Simulation summary

According to r2SCAN+U, SrCr3O(PO4)3 (P2_1/m) has an average Bader volume per Sr atom of 16.7 Å³, an average Bader volume per Cr atom of 8.3 Å³, an average Bader volume per P atom of 2.8 Å³ and an average Bader volume per O atom of 14.6 Å³.

According to r2SCAN+rVV10 with HSE06 band edges, Fm-3m AgBr(110) deposited on Pmc2_1 AlInN2(100) [wurtzite (11-20)] has a barrier height for holes going from the film to the substrate of 0.18 eV and a barrier height for electrons going from the substrate to the film of -0.39 eV.

According to r2SCAN meta-GGA, LaRh3PtB (P6/mmm) has a shear modulus of 67.9 GPa and a tensile modulus of 182 GPa.

At the r2SCAN with HSE06 band edges level, V_O in ordered Mg0.125Cd0.875O (P3m1) (site 1b at 1/3 2/3 0.89, in the growth that favours it most) (remark: further charges may be stable; Its formation energy is below zero at every Fermi level, so either the crystal takes up this defect in bulk, or a competing phase that would limit it isn't listed) shows a defect formation energy at mid-gap of -0.76 eV.

At the r2SCAN meta-GGA level, Ta2VRh (P4/mmm) shows a net magnetization of 0.07 Bohr magnetons per atom.

According to DFT (PBEsol), Ti2N (dititanium nitride) (P-3m1) has a DOS within ~0.2 eV of E_F of 1.079 states/eV per atom and an average electron speed at the Fermi level of 2.101 10⁵ m/s.

According to r2SCAN meta-GGA, MgNiIn (Pnma) has a worst-axis resistivity scaling figure of merit ρ_0 × λ of 23.1 ×10⁻¹⁶ Ω m².

According to r2SCAN meta-GGA, La2IrSi (Amm2) has an ω_p of 3.01 eV, an rms Fermi velocity ⟨v_F²⟩^(1/2) of 3.20 ×10⁵ m/s, a product of electrical resistivity ρ and carrier mean free path λ of 19.2 ×10⁻¹⁶ Ω m², a minimum unscreened plasma frequency of 1.69 eV, an ω_p,max of 3.51 eV and a figure of merit ρλ along the optimal transport axis of 14.3 ×10⁻¹⁶ Ω m².

At the r2SCAN with HSE06 band edges level, N_S in Cu2CdGeTe2S2 (C2) (in the growth that favours it most) shows a defect formation energy at mid-gap of 2.56 eV.

According to r2SCAN meta-GGA, YAu3Al3 (P2_1/m) has a second-order elastic constant C44 of 39.8 GPa, a second-order elastic constant C55 of 41.6 GPa, a second-order elastic constant C66 of 48.8 GPa, a second-order elastic constant C15 of -12.1 GPa, a second-order elastic constant C25 of -1.7 GPa and a second-order elastic constant C35 of -6.2 GPa.

According to r2SCAN meta-GGA, La2Rh2Sn (Immm) has a worst-axis resistivity scaling figure of merit ρ_0 × λ of 21.4 ×10⁻¹⁶ Ω m².

According to r2SCAN meta-GGA, ZrNiSi (P4/nmm) has a DOS within ~0.2 eV of E_F of 0.550 states/eV per atom.

According to r2SCAN with HSE06 band edges, Li3BS3 (Pnma) has an n-type pinning energy below the conduction band minimum of 1.47 eV.

According to r2SCAN+rVV10, GeIrS3 (P2_1/m) has a bulk modulus B_0 of 51 GPa.

At the r2SCAN + spin-orbit coupling level, positive charge carriers (holes) in vacancy-ordered double perovskite cesium tellurium bromide shows a largest ratio of power factor to scattering time at 300 K of 20 ×10¹⁰ W/(m K² s), a largest ratio of power factor to scattering time at 600 K of 26 ×10¹⁰ W/(m K² s) and a largest ratio of power factor to scattering time at 900 K of 28 ×10¹⁰ W/(m K² s).

When Sc5Ga3 (P63/mcm) is measured, the formation enthalpy is -475.2 kJ/mol (powder, 298 K, direct synthesis calorimetry). According to HSE06 hybrid DFT, Sc5Ga3 (P6_3/mcm) has a formation enthalpy of -0.58 eV/atom.

According to r2SCAN+rVV10, F-43m CdSe(110)/I-42d ZnSnSb2(110) has an interfacial work of separation of 1.04 J m-2, a minimum film–substrate interatomic distance of 2.47 angstrom and an interface dipole barrier of 0.21 eV.

According to r2SCAN+rVV10, BaPd2Sb2 (I4/mmm) has a V/N of 24.6 A^3/atom.

At the r2SCAN + spin-orbit coupling level, positive charge carriers (holes) in HfZr2Se6 (P-3m1) (remark: The undoped crystal's own electrons and holes change the coefficient by 10 μV/K or more up to 10¹⁸ per cm³ at 600 K and up to 10¹⁹ at 900 K, and the second set's often at heavier doping and lower temperature too. Those values hang on the gap, and on giving electrons and holes the same relaxation time. r2SCAN usually makes a gap too narrow. HSE06 gives these bands a gap of 0.82 eV) shows a Seebeck coefficient α for a doping density of 1e+18/cm³ at 600 K of 284 μV/K, a Seebeck coefficient α for a doping density of 1e+19/cm³ at 600 K of 382 μV/K and a Seebeck coefficient α for a doping density of 1e+20/cm³ at 600 K of 203 μV/K.

Measurements on Ba2BiNbO6 (double perovskite, R-3) find a smallest direct gap of 3.24 eV (film, UV-vis transmission and reflection). At the DD-r2SCANH level, Ba2BiNbO6 (I4/m) (on the lattice of Ba2TlNbO6) shows a calculated direct gap E_g,dir of 3.471 eV.

According to r2SCAN meta-GGA, NiRu3Al4 (Pmmm) has a V/N of 12.9 A^3/atom.

At the r2SCAN+U+rVV10 level, Cs3MnBr7 (P4/mbm) shows an energy above the ground-state hull of 67 meV per atom and a density of 4.26 g/cm3.

According to r2SCAN meta-GGA, Sr5W3O14 (Aea2) has a net magnetization of 0.00 Bohr magnetons per atom.

At the r2SCAN+rVV10 level, Eu2GaI (P21/m) shows a net magnetization of 0.00 Bohr magnetons per atom.

According to MS-PBEl, 3R-tantalum disulfide (+2% biaxial strain in the (0001) plane, other dimensions held) has a calculated band gap of 0.00 eV.

At the r2SCAN with HSE06 band edges level, V_B in LaB3O6 (lanthanum metaborate) (C2/c) (site 4e at 0 0.78 0.25, in the growth that favours it most) (remark: further charges may be stable) shows a formation energy in the +3 charge state with the Fermi level at the valence band maximum of 2.18 eV, a formation energy in the +2 charge state with the Fermi level at the valence band maximum of 2.74 eV, a formation energy in the +1 charge state with the Fermi level at the valence band maximum of 3.40 eV, a formation energy in the 0 charge state with the Fermi level at the valence band maximum of 5.27 eV, a formation energy in the -1 charge state with the Fermi level at the valence band maximum of 6.74 eV and a formation energy in the -2 charge state with the Fermi level at the valence band maximum of 8.35 eV.

According to PET-OMAD-S (machine-learned potential), Sc5Al2N7 (R-3m) has a V/N of 10.3 A^3/atom.

According to r2SCAN meta-GGA, N vacancy in amorphous Si2N2O (mean over sites, Fermi level at the valence band's top, against N2 molecules) (remark: the same calculation in HSE06 failed its lab check in oxides; a learned potential made the glass; a lower structure may be missing) has a defect formation energy E_f in the +1 charge state of 1.86 eV, a defect formation energy E_f in the 0 charge state of 3.82 eV and a defect formation energy E_f in the -1 charge state of 6.28 eV.

At the r2SCAN+rVV10 level, Fr2KYBr6 (Fm-3m) shows a K 3p PDOS per atom integrated over occupied states of 6.0, a centre of gravity of the occupied K 3p states with respect to the top of the valence band of -11.43 eV, an Y 4d PDOS per atom integrated over occupied states of 1.7, a Br 4p PDOS per atom integrated over occupied states of 5.6 and a centre of gravity of the occupied Br 4p states with respect to the top of the valence band of -0.95 eV.

According to r2SCAN+U, Ba4Cu3O7 (I-43m) has a net magnetization of 0.00 Bohr magnetons per atom.

According to r2SCAN meta-GGA, the (010) surface plane of CaAlO(BO3) (Ccc2) has an adsorption energy E_ads of NH3 on a surface metal or metalloid cation of -0.74 eV.

According to optPBE-vdW, KRb2P (Fm-3m) has a frequency of the lowest Γ-point optical mode (negative values denote imaginary frequencies) of 68.22 1/cm.